Simulation summary

Crystal & Space group & System & Method & Remark & Result & experiment \\
\hline
vanadium disilicide (VSi2) & #139 & - & r2SCAN & - & reflectance dip wavelength 720 nm; minimum reflectance of the dip 35 % & - \\
film of Zr3Si2 on Si(001), with interfacial Sr & - & - & r2SCAN & - & specific interfacial energy 0.77 J/m^2 & - \\
KTiSiO4F & Pna21 & - & r2SCAN & - & magnetization M 0.00 μ_B/atom & - \\
SnHf3Se7Te & #156 & (0001) in-plane biaxial strain of +2.4% & r2SCAN+rVV10 & doubtful: the average over energy may be far from the value at the Fermi level itself, and can even change the other way & electronic density of states near the Fermi level (within about 0.4 eV) 0.109 states/eV per atom & - \\
KZn4Sb3O12 & R3 & holes & r2SCAN with spin–orbit coupling & The holes are so heavy that they may hop rather than move in bands, which the calculation assumes & Seebeck coefficient at 600 K and a carrier concentration of 1e+18 cm⁻³ 862 μV/K; Seebeck coefficient at 600 K and a carrier concentration of 1e+19 cm⁻³ 664 μV/K; Seebeck coefficient at 600 K and a carrier concentration of 1e+20 cm⁻³ 466 μV/K; Seebeck coefficient at 600 K and a carrier concentration of 1e+21 cm⁻³ 267 μV/K & - \\
ScYF6 & #225 & - & HSE06+BSE & - & Eb^exc of the direct-exciton ground state 2.990 eV; energy of the first bright exciton 7.041 eV; n at 589 nm including e–h interaction 1.498 & - \\
TeSeO & P21/m & holes & r2SCAN with spin–orbit coupling & - & maximum S²σ/τ at room temperature 7.2 ×10¹⁰ W/(m K² s); maximum S²σ/τ at 600 K 25 ×10¹⁰ W/(m K² s); maximum S²σ/τ at 900 K 47 ×10¹⁰ W/(m K² s) & - \\
AlCdCuTe3 & #8 & - & HSE06 & - & ε_inf 7.69; real part of the refractive index 2.77; Δn 0.057; sub-bandgap reflectance 0.221; electronic polarizability 29.0 Å³ per formula unit & - \\
MoTeSe & #150 & scheme: MBD-FI, parts: layers & HSE06+TS & - & interlayer binding energy at the HSE06+TS level 27.6 meV/Å^2 & - \\
Ba7NbB6O18 & #148 & - & r2SCAN & - & bulk modulus B0 64 GPa & - \\
HP-Bi2O3 & P31c & - & r2SCAN & - & bulk modulus B0 42 GPa & bulk modulus 32.8 GPa (equation of state from high-pressure diffraction) \\
a-Hf17.9Al10.6Zr8O55.3N8.3 & - & - & r2SCAN with HSE06's shift & a learned potential made the glass & computed Eg (Tauc) 4.317 eV; optical constant n at 633 nm 2.137 & - \\
PtCa2O4 & #55 & valence-band holes & HSE06 with spin–orbit coupling & - & maximum S²σ/τ at room temperature 12 ×10¹⁰ W/(m K² s); maximum S²σ/τ at 600 K 26 ×10¹⁰ W/(m K² s); maximum S²σ/τ at 900 K 30 ×10¹⁰ W/(m K² s) & - \\
Au2InSb & R-3m & - & r2SCAN & - & electric field gradient Vzz at In 4.38 ×10²¹ V/m²; EFG asymmetry parameter η at the In site 0.00; In quadrupolar coupling magnitude 81.8 MHz; highest zero-field quadrupole resonance frequency of the In nuclei 13.6 MHz & - \\
ordered Cd0.6Zn0.4Se0.8Te0.2 & #8 & at a pressure of 6 GPa & r2SCAN & - & minimum optical phonon frequency ω_min at the Γ point (imaginary modes negative) 25.72 cm-1 & - \\
AlB4N5 & #82 & - & BEEF-vdW & - & atomic volume 6.8 Å³ per atom & - \\
CoCu2AgF8 & #1 & - & r2SCAN+U+rVV10 & - & bulk modulus B0 68 GPa & - \\
Sb3Te & R-3m & - & r2SCAN+rVV10 & - & interband ε2 at 3 eV 2.5; interband ε2 at 5 eV 0.85 & - \\
TbRuAsO & P4/nmm & - & r2SCAN with spin–orbit coupling & The undoped crystal's own electrons and holes change the coefficient by 10 μV/K or more up to 10²¹ per cm³ at 300 K, up to 10²¹ at 600 K and up to 10²¹ at 900 K, and the second set's often at heavier doping and lower temperature too. Those values hang on the overlap, and on giving electrons and holes the same relaxation time. r2SCAN can close a real gap. In the DFT code and without spin-orbit coupling, HSE06 gives these bands no gap & undoped electrical conductivity over relaxation time along the a axis at room temperature 230 ×10¹⁸ per Ω m s; undoped electrical conductivity over relaxation time along the a axis at 600 K 230 ×10¹⁸ per Ω m s; undoped electrical conductivity over relaxation time along the a axis at 900 K 220 ×10¹⁸ per Ω m s; c-axis electrical conductivity per relaxation time σ/τ of the undoped material at room temperature 2.8 ×10¹⁸ per Ω m s; c-axis electrical conductivity per relaxation time σ/τ of the undoped material at 600 K 2.9 ×10¹⁸ per Ω m s; c-axis electrical conductivity per relaxation time σ/τ of the undoped material at 900 K 3.1 ×10¹⁸ per Ω m s & - \\
film of InBi on SiGe(001) & - & - & r2SCAN with HSE06 band edges & this method failed its lab check & barrier height ΦBn 0.85 eV; barrier height ΦBp 0.19 eV & - \\
CoTi2O10P2 & #14 & - & Boltzmann equation in r2SCAN+U & - & off-diagonal share of the phonon thermal conductivity at room temperature in an r2SCAN+U BTE calculation 13.00 %; mean relative phonon linewidth at room temperature (BTE, r2SCAN+U) 1.80 % & - \\
Ga2MoNb5 & #115 & - & r2SCAN & - & computed band gap 0.00 eV & - \\
ordered PdGe0.5Si0.5 & #31 & - & r2SCAN & - & L* 77; CIELAB a* 0.00; colour coordinate b* -1; C* (CIELAB color) 1 & - \\
GaCo4Ge3 & #146 & - & r2SCAN+DMFT at 600 K with a fixed double counting, paramagnetic, from the conductivity under 0.5 eV & - & DMFT plasma frequency from the optical conductivity below 0.5 eV 2.65 eV & - \\